Calculated properties

r2SCAN run on FeLu3O6 [No. 8] finished: enthalpy of formation = -3.21 eV/atom
r2SCAN run on Ru2La [No. 191] finished: cell volume per atom = 22.8 Å³/atom [experiment: Ru2La (Fd-3m): volume = 19.05 Å³/atom (diffraction)]
r2SCAN run on FeBa2KSe4 [No. 121] finished: calculated density = 4.71 g/cm3, energy above the convex hull of competing phases = 139 meV per atom, E_coh = 3.98 eV/atom
HSE06 run on La4O5F2 [No. 166] finished: calculated electronic band gap = 5.50 eV
r2SCAN run on SnSiP [No. 164], wavelength: 633, thickness: 10 finished: chroma C* = 2, solar-weighted absorptance of a planar surface = 37 %, luminous transmittance in daylight (10 nm film) = 22 %, spectral width of the hyperbolic region = 0.10 eV, reflectance contrast between polarisations at 633 nm = 13 points
r2SCAN run on LiFeCrOsO6 [R3] finished: calculated density = 6.62 g/cm3, E_coh = 5.21 eV/atom
r²SCAN+U run on iron(III) oxide (Fe2O3) [No. 164] finished: calculated density = 4.79 g/cm3, energy above the convex hull of competing phases = 83 meV per atom [experiment: Fe2O3 (α, R-3c): density = 5.24 g/cm³ (mineral)]
PBEsol run on HfTi3CN3 [No. 99] finished: lowest ω_opt(Γ) (< 0 if imaginary) = 137.3 cm-1
HSE06 run on tetragonal indium monotelluride finished: enthalpy of formation = -0.38 eV/atom [experiment: formation enthalpy = -17.2 kcal/mol (298 K)]
PBEsol run on GaAl2As3 [I-4m2] finished: cell volume per atom = 22.9 Å³/atom
HSE (33% exact exchange) defect and phase energies in mass action run on GaAs containing 10^20.5 Be atoms/cm³, grown at 900 °C and anion richness 0.7 (0 = anion-poor, 1 = anion-rich) finished: log10 of the solubility limit in cm⁻³ = 19.91, supersaturation expressed as a chemical potential difference = 0.270 eV
HSE06 run on gallium phosphate (GaPO4) [No. 5] finished: calculated minimum direct energy gap = 6.64 eV [experiment: GaPO4 (P3121): band gap = 7.1 eV]
PET-OMat-S (machine-learned potential) run on L10 CuAu (remark: without LO-TO splitting) finished: top zone-centre optical mode = 188 cm-1
r2SCAN run on sodium tellurite (Na2TeO3) [No. 28], (100) face, 10.6 Å thick layer finished: surface energy σ = 0.41 J m⁻²
PET-MAD-S 1.6+D3(BJ) (machine-learned potential) run on ordered Mg0.5Zn0.5Cl2 [No. 12], free-standing 2D crystal, 2L finished: energy of cleavage = 0.24 J m⁻²
r2SCAN run on TbFe2B2 [I4/mmm], no spin finished: cell volume per atom = 12.2 Å³/atom
LDA run on AlB3N4, free-standing 2D crystal finished: ionization potential (IP) = 5.86 eV
optB86b-vdW run on indium antimonate (InSbO4) [No. 13] finished: net spin moment = 0.00 μB/atom
r2SCAN run on AgCu5S4 [Cm] (remark: the magnetic order is undecided) finished: maximum magnetic moment on an individual atom = 0.16 Bohr magnetons, spontaneous magnetization = 0.09 T, magnitude of the spin polarisation of the Fermi-level density of states = 21 %, energy gain of the FM state over the most stable alternative spin configuration = 1.2 meV per magnetic atom
r²SCAN+rVV10 run on SnZrF6 [No. 13] finished: calculated electronic band gap = 4.25 eV
VASP (PBEsol with hybrid band edges) run on ZnTe containing 10^17.4 P atoms/cm³, grown at 420 °C and anion richness 0.2 (0 = anion-poor, 1 = anion-rich) finished: log₁₀(p/cm⁻³) = 17.33, log10 of the number of compensating elementary charges per cm³ = 13.8, supersaturation expressed as a chemical potential difference = -0.00978 eV
PBE run on Al2CoRh [No. 123], +1.5% [100] uniaxial strain, lateral dimensions fixed finished: lowest ω_opt(Γ) (< 0 if imaginary) = 154.0 cm-1
HSE06 run on cadmium hexafluorozirconate (CdZrF6) [No. 225] finished: enthalpy of formation = -3.36 eV/atom
HSE06 run on chromium(III) oxychloride (CrOCl) [No. 59], neutral point defect O_i, 24-atom supercell finished: calculated widest DOS gap near the Fermi level E_F = 3.389 eV, calculated E_LUMO − E_HOMO = 3.389 eV, net spin magnetization integrated over the cell = 24 Bohr magnetons, maximum site-projected spin moment = 2.914 Bohr magnetons [experiment: undoped CrOCl (Pmmn): band gap = 3.2 eV]
PBE run on PbSrGeO4 [No. 19], +1.5% equibiaxial strain in (010) finished: lattice constant a = 6.181 Å, b lattice parameter = 7.357 Å, lattice parameter c = 10.25 Å, calculated density = 6.151 g/cm3, mean NN distance = 1.962 Å, shortest O–neighbor distance in the first coordination shell = 1.770 Å
PBEsol run on TiAl3-type InPd3 [I4/mmm] finished: e-ph resistivity at 300 K (I ∥ ab) = 5.175 μΩ-cm, phonon-induced electrical resistivity in the c direction at 300 K = 3.782 μΩ-cm, EPC constant λ = 0.127, electronic mean free path ℓ at 300 K = 25.34 nm
r²SCAN, averaged at 300 K run on CrKTe2 [No. 166] finished: direction-averaged hole mass = 0.70 m₀
r2SCAN run on Ru3Na5O10 [No. 12] finished: enthalpy of formation = -1.44 eV/atom
r2SCAN run on Tl2SrSe2O8 [No. 166] finished: enthalpy of formation = -1.35 eV/atom
PBE run on ordered SrSe0.25S0.75 [No. 221] finished: reciprocal of the direction-averaged inverse hole effective mass = 0.467 m₀
LDA run on AlB2-type niobium diboride [No. 191], ε_[11-20] = -2%, uniaxial finished: density of electronic states g(E) within roughly 0.2 eV on either side of the Fermi level = 0.342 states/eV per atom, average band velocity magnitude at E_F = 8.266 10⁵ m/s
PBEsol run on MgZnSe2 [R-3m], -3.6% uniaxial strain along [0001] finished: elastic stiffness c33 = 136.9 GPa, elastic stiffness c44 = 38.59 GPa, energy relative to the unstrained structure = 9.060 meV per atom, σ_uniaxial (tensile > 0) = -4.053 GPa, isotropic Poisson ratio (VRH) = 0.309, polycrystalline longitudinal sound velocity = 4.797 km/s